DFT results

antiperovskite Ba<sub>3</sub>SnO in Pm-3m, -3% (001) biaxial strain; SCAN+rVV10; energy relative to the unstrained cell: 17.66 meV/atom; mean in-plane stress, positive in tension: -3.043 GPa
CsAuPuSe<sub>3</sub> in Cmcm; r2SCAN+rVV10 shifted to the HSE06 gap; refractive index at long wavelengths: 3.02; electronic permittivity: 9.10; refractive index at 589 nm: 2.09; birefringence at long wavelengths: 0.946; birefringence at 589 nm: 1.282; onset of direct absorption at 1 per μm: 0.95 eV
Li2GeO3 in Cmc21; r2SCAN; lattice constant a: 9.602 Å; lattice constant b: 5.461 Å; lattice constant c: 4.862 Å; vs experiment: a = 9.634, b = 5.481, c = 4.843 Å (diffraction, on the paper's own axes)
Ca2BiMnO6 in Cmc21; r2SCAN; net moment: 0.20 μB/atom
Ag<sub>2</sub>SnCl<sub>6</sub> in Pnnm; HSE06; calculated least direct gap: 2.85 eV; density: 3.70 g/cm³; energy above competing phases: 9 meV/atom
Ta<sub>2</sub>CrRh in P4/mmm; r2SCAN; interband ε2 (0.5 eV): 47; interband ε2 (0.75 eV): 42; interband ε2 (1 eV): 35; interband ε2 (1.25 eV): 31; interband ε2 (1.5 eV): 34; interband ε2 (2 eV): 26
As2CsH2O8Sc in P21/c; r2SCAN; distance to the next valence band: 0.00 eV
Bi<sub>2</sub>GaS<sub>4</sub>I in C2/m; PBEsol; mean distance from the Ga site to its 6 nearest neighbours: 2.506 Å
Ti2Cd in I4/mmm; r2SCAN (remark: metallic, and in good metals electrons carry most of the heat); bulk over shear modulus: 2.64; longitudinal sound speed: 4.85 km/s; transverse sound speed: 2.43 km/s; mean sound speed: 2.73 km/s; Debye temperature: 309 K; minimum lattice thermal conductivity: 0.78 W/(m K)
LuOsO<sub>4</sub> in P-1; r2SCAN; nearest neighbours (Os–O): 1.90 Å; nearest neighbours (Lu–O): 2.13 Å
antimony sulfate in P2<sub>1</sub>/c, Sn<sub>Sb</sub>, 4e (0.12, 0.2, 0.44); r2SCAN with HSE06 band edges; zero phonon line (electron capture at charge 0): 3.79 eV; relaxation energy (electron capture at charge 0): 1.54 eV; mean phonon energy (electron capture at charge 0): 74 meV; classical barrier to nonradiative capture (electron capture at charge 0): 0.82 eV; emission peak if radiative (electron capture at charge 0): 2.25 eV; emission width at 300 K (electron capture at charge 0): 0.84 eV
Rb<sub>2</sub>HgZnF<sub>6</sub> in Fm-3m; HSE06; calculated least direct gap: 3.75 eV; calculated band gap with spin-orbit coupling: 3.69 eV; calculated least direct gap with spin-orbit coupling: 3.69 eV
PSe(001) surface in P2<sub>1</sub>/c, terminated by P over Se, from the bulk band edges; r2SCAN+rVV10; surface ionization energy: 5.79 eV
CeTh<sub>3</sub>N<sub>4</sub> in Cmmm; r2SCAN; resistivity times mean free path along worst axis: 16.2 ×10⁻¹⁶ Ω m²
amorphous Al54K25Si16Sr5 oxide; r2SCAN+rVV10 (remark: a learned potential made the glass); electronic dielectric constant: 2.38; static dielectric constant: 7.22
CaMnC in P4/nmm; r2SCAN+rVV10; largest spin moment within a sphere: 1.86 μB
SmMn<sub>7</sub>O<sub>12</sub> in Im-3; r2SCAN+U; reflectance (450 nm): 12 %; reflectance (550 nm): 11 %; reflectance (633 nm): 7 %; reflectance (650 nm): 11 %
Mg3HgSe4 in Pmm2; SevenNet-l3i5 (machine-learned potential); lowest optical phonon at the zone centre (negative if imaginary): 35.37 cm⁻¹
nickel cobalt pyrophosphate in C2; r2SCAN+U; nearest neighbours (P–O): 1.52 Å; nearest neighbours (Ni–O): 2.05 Å; nearest neighbours (Co–O): 2.06 Å
CoAl<sub>3</sub>O<sub>6</sub> in R3; r2SCAN+U; volume: 8.5 Å³/atom
ErZrSbO5 in P2_1/c, no. 14; r2SCAN; density: 6.85 g/cm³; energy above competing phases: 172 meV/atom
PtAl4Ge in P4/mmm; r2SCAN; electrons per atom (filled shells, Ge 4p): 3.2; band centre from the Fermi level (filled shells, Ge 4p): -4.26 eV
HfCrSn2 in Pmma, no spin; r2SCAN; energy of formation: 0.45 eV/atom
Al<sub>5</sub>N<sub>2</sub>PAs<sub>2</sub> in R3m, R3m configuration, 40% heteroatomic pairs; PBEsol; energy relative to the R3m order with 20% unlike pairs: -0.241 meV/atom